Calculated properties

When Ca$_{4}$Ru$_{6}$O$_{19}$ (I23) is calculated with DFT (r2SCAN), the B/G is 2.83, the longitudinal sound velocity is 5.72 km s⁻¹, the transverse elastic wave velocity v$_{t}$ is 2.80 km s⁻¹, the Debye sound velocity v$_{D}$ is 3.15 km s⁻¹, the Debye temperature (Θ$_{D}$) is 400 K and the minimum lattice thermal conductivity is 1.1 W/mK.
We ran DFT (r2SCAN) on W$_{2}$Rh$_{5}$Ir (Amm2) and found that its elastic constant C$_{44}$ is 168 GPa, its elastic constant C$_{55}$ is 141 GPa and its elastic constant C$_{66}$ is 135 GPa.
When EuGeF$_{6}$ (Fm-3m) is calculated with DFT (r2SCAN), the bulk modulus is 58 GPa.
When a phosphorus–sulfur defect pair ($\mathrm{P_{C}}$–$\mathrm{S_{C}}$) in diamond (carbon) is calculated with hybrid DFT (HSE06) (remark: P_C–S_C(+3) may not be converged), the E$_{b}$ (energy released on pairing) for Fermi level at the valence band maximum is -3.30 eV.
We ran DFT (r2SCAN) on Sr$_{2}$(SO$_{3}$)(SO$_{4}$) (Cm) and found that its elastic constant C$_{46}$ is 12.4 GPa.
We ran WC on davemaoite (monocalcium silicate) (Pm-3m) and found that its V/N is 9.2 Å3/atom. In the lab, CaSiO3 (P-1) shows a volume of 12.18 Å³/atom (diffraction).
We ran DFT (r2SCAN) on sodium yttrium borohydride (C222$_{1}$) and found that its electron band mass is 1.70 m_e.
We ran r2SCAN+rVV10 on CsKTl2Cl4 (P2/m) and found that its Cs 5p orbital occupancy per atom is 6.0, its occupied Cs 5p band center relative to the valence band maximum is -6.86 eV, its K 3p orbital occupancy per atom is 6.0, its occupied K 3p band center relative to the valence band maximum is -12.35 eV, its Tl 6s orbital occupancy per atom is 1.9 and its occupied Tl 6s band center relative to the valence band maximum is -3.29 eV.
When scandium monogermanide (Cmcm) ((001)-plane biaxial strain: +0.8%) is calculated with PET-MAD-S 1.6 (machine-learned potential), the softest optical mode frequency at q = 0 (negative if unstable) is 111.2 1/cm.
When Ti$_{2}$V$_{5}$Mo$_{2}$ (C2/m) is calculated with DFT (r2SCAN), the EFG V$_{zz}$ (Ti) is 1.47 ×10²¹ V/m², the electric field gradient asymmetry η at the titanium nucleus is 0.92, the unsigned quadrupole coupling constant (QCC) of Ti is 8.77 MHz, the highest zero-field quadrupole resonance frequency of the Ti nuclei is 1.71 MHz, the EFG V$_{zz}$ (Mo) is 2.22 ×10²¹ V/m² and the electric field gradient asymmetry η at the molybdenum nucleus is 0.80.
When Na$_{2}$Ga$_{2}$S$_{2}$TeSe (Pm) is calculated with PBEsol+D3(BJ) (remark: doubtful: it includes the strain energy of another functional's geometry), the heat of formation is -0.65 eV/atom.
We ran DFT (r2SCAN) on BaPdBi$_{2}$O$_{6}$ (R3) and found that its theoretical min. direct gap is 1.615 eV.
We ran DFT (r2SCAN) on Mg2Ag5In5 (Pmmm) and found that its mean Bader effective charge Q$_{B}$ of Mg is 1.38 e, its mean Bader effective charge Q$_{B}$ of Ag is -0.57 e and its mean Bader effective charge Q$_{B}$ of In is 0.02 e.
When the Ag$_{2}$AlBS$_{4}$(101) surface (I-4) (S termination above B, from the bulk band edges) is calculated with DFT (r2SCAN), the surface EA is 3.69 eV.
When SrZn$_{2}$O$_{3}$ (Immm) is calculated with DFT (r2SCAN), the largest phonon frequency in the Brillouin zone is 647 1/cm, the highest longitudinal-optic mode frequency at the Brillouin zone centre is 647 1/cm, the ⟨ω$_{ph}$⟩ is 267 1/cm, the Θ$_{D}$ from the first moment of the phonon DOS is 511 K, the largest gap in the phonon spectrum is 52 1/cm and the zero-point vibrational energy (ZPVE) is 49.6 meV per atom.
We ran DFT (r2SCAN) on AgPdO$_{2}$ (P2/m) and found that its energy above the convex hull is 0.0 meV per atom, its cohesive energy is 3.60 eV/atom and its density is 7.75 g/cm3.